DFT results

PBEsol gives tetragonal Zr2CN in P4/nmm, No. 129 (2/2 superlattice) a crystallographic density Dx of 7.049 g/cc, a mean nearest-neighbour (NN) spacing of 2.275 Å, a length of lattice vector a of 3.259 Å, a lattice constant c of 9.250 Å, a mean interatomic distance between carbon and its 6 nearest neighbouring atoms of 2.300 Å and a mean interatomic distance between nitrogen and its 6 nearest neighbouring atoms of 2.315 Å. r²SCAN gives monoclinic Fe3Li3Te2O12 in P2, No. 3 a crystallographic density Dx of 5.04 g/cc, an energy relative to competing phases of 21 meV/atom and a cohesive energy of 4.47 eV/atom. In the lab, unstrained YPt3 (Pm-3m) shows a volume of 16.93 Å³/atom (diffraction). PBE gives L12 YPt3 in Pm-3m (-1% biaxial strain in the (001) plane) an average volume per atom of 17 Å³ per atom. r²SCAN gives tetragonal InPt2Lu5 in I4/mcm, No. 140 a largest atom-resolved magnetic moment of 0.03 μB, a net magnetization of 0.02 T and an absolute spin polarisation at the Fermi level of 6 %.